DFT results

Within DFT (r2SCAN), a neutral Ge vacancy (site 3 of 7) in Ge7Si3C4 [Cm] (42-atom cell) is found to have a density of electronic states g(E) within roughly 0.4 eV on either side of the Fermi level of 0.197 states/eV per atom.
SrCuIn5 [P4/mmm] was studied in DFT (r2SCAN), where its calculated band gap Eg equals 0.00 eV.
CaMg3Rh2 [P6/mmm] was studied in DFT (r2SCAN), where its n(Rh 4d) per atom summed over filled states equals 9.0 and its barycentre of the filled part of the Rh 4d band referenced to the Fermi energy equals -1.83 eV.
Within r2SCAN with HSE06 band edges, a Zr-on-Lu antisite in Lu4Zr3O12 [P1] (1a site at (0.09, 0.55, 0.25)) (remark: further charges may be stable) is found to have a number of unpaired electrons (q = +1) of 0.00 and a number of unpaired electrons (q = 0) of 1.
Ba3ZnGa [Cmcm] was studied in r2SCAN+rVV10 (remark: metallic, and in good metals electrons carry most of the heat), where its ratio of bulk modulus to shear modulus equals 1.48, its longitudinal sound velocity equals 2.65 km/s, its S-wave velocity VS equals 1.58 km/s, its Debye velocity equals 1.75 km/s, its T_Debye equals 154 K and its minimum phonon thermal conductivity equals 0.28 W m⁻¹ K⁻¹.
When unstrained TeO3 (VF3-type rhombohedral (phase I, beta-TeO3), R-3c) is measured, the band gap is 3.25 eV (powder). beta-TeO3 ([0001] axis strained uniaxially by -0.8%) was studied in TPSSh, where its calculated band gap Eg equals 2.54 eV.
Within DFT (r2SCAN), CuMgF6 [R-3] is found to have a mean atomic volume of 11.3 Å³ per atom.
Ti8IrPd3 [P4/mmm] was studied in DFT (r2SCAN), where its mean atomic volume equals 15.8 Å³ per atom.
Within DFT (r2SCAN), In2S2Se [Imm2] is found to have a mean atomic volume of 27.8 Å³ per atom.
Hf6Ni7Ga16 [Fm-3m] was studied in DFT (r2SCAN), where its lightness in the CIE L*a*b* color space equals 79, its redness (a*) equals 0.00, its CIE b* equals 1 and its CIELAB chroma C* equals 1.
Ag7Te3S [R3m] was studied in r2SCAN+rVV10, with independent particles, where its Im(ñ) of the film at 365 nm equals 1.47 and its n_film(365 nm) equals 3.15.
Ba2NdRuO6 [C2/m] was studied in hybrid DFT (HSE06) (remark: 4f levels left out), where its calculated band gap Eg equals 2.33 eV.
NbZnAl [Amm2] was studied in DFT (r2SCAN), where its N_4d(EF) of Nb in states/(eV·Nb atom) equals 0.49, its N_3d(EF) of Zn in states/(eV·Zn atom) equals 0.010 and its N_3p(EF) of Al in states/(eV·Al atom) equals 0.087.
PdAu6In2 [C2/m] was studied in r2SCAN+SOC, where its density of electronic states g(E) within roughly 0.2 eV on either side of the Fermi level equals 0.284 states/eV per atom.
SrLaPt2 [Amm2] was studied in DFT (r2SCAN), where its g(EF) equals 0.54 per eV per atom.
Nb6InSn [Amm2] was studied in DFT (r2SCAN), where its reflectivity (450 nm) equals 51 %, its reflectivity (550 nm) equals 53 %, its reflectivity (633 nm) equals 56 % and its reflectivity (650 nm) equals 57 %.
LiLa4CuO8 [Cmmm] was studied in DFT (r2SCAN), where its frequency of the highest polar LO mode equals 733 cm^-1.
Within DD-RSH-CAM+SOC, YAsO3 [R3m] is found to have a calculated Eg^dir of 7.227 eV.
Within DFT (r2SCAN), Y2Mg3Ag9 [C222] is found to have a dNN(Mg–Ag) of 2.73 Å, a smallest magnesium–magnesium separation d_min of 2.73 Å, a smallest silver–silver separation d_min of 2.77 Å and a dNN(Y–Ag) of 3.05 Å.
Within r2SCAN + spin-orbit coupling, electrons in YMoN3 [P21/m] is found to have a maximum power factor divided by relaxation time at 300 K of 4.1 ×10¹⁰ W/(m K² s), a maximum power factor divided by relaxation time at 600 K of 10 ×10¹⁰ W/(m K² s) and a maximum power factor divided by relaxation time at 900 K of 17 ×10¹⁰ W/(m K² s).
TiMo4 [R-3m] was studied in DFT (r2SCAN), where its titanium electric field gradient (Vzz) equals 0.20 ×10²¹ V/m², its quadrupole asymmetry parameter for titanium equals 0.00, its absolute value of the nuclear quadrupole coupling constant of titanium equals 1.20 MHz and its maximum titanium nuclear quadrupole resonance (NQR) frequency equals 0.258 MHz.
A Si atom occupying a P lattice site in B3 AlP was studied in hybrid DFT (HSE06), where its zero-phonon line for electron capture in charge state 0 equals 1.49 eV, its Franck–Condon shift for electron capture at charge 0 equals 0.40 eV, its mean phonon energy ħω for electron capture at q = 0 equals 46 meV, its lower limit on the Huang–Rhys factor for electron capture by a center of charge 0 equals 8.7, its classical activation energy for non-radiative electron capture by a centre of charge 0 equals 0.75 eV and its photoluminescence peak energy for radiative recombination of a conduction-band electron with the defect in charge state 0 equals 1.09 eV.
Within r2SCAN+U+rVV10, Li2Mn2Cl7 [C2/m] is found to have a formation energy per atom of -1.57 eV atom⁻¹.
K2CdCr2O8·2H2O [P-1] (T = 300 K) was studied in DFT (r2SCAN), where its size of cubic forces relative to harmonic forces in per cent for classical thermal motion equals 18.